DFT results

PET-MAD-S 1.6 (machine-learned potential) predicts that TaAgCu₂ (Fm3̄m) has a cell volume per atom of 14 Å³/atom.
PBEsol gives Te (P3₁21) (+2.4% uniaxial strain along [0001]) (remark: doubtful: it relaxed to a cell whose proportions differ from the given one's by over 8%) a cell volume per atom of 32 Å³/atom. In experiments on unstrained Te (P3121), the volume is 33.94 Å³/atom (diffraction).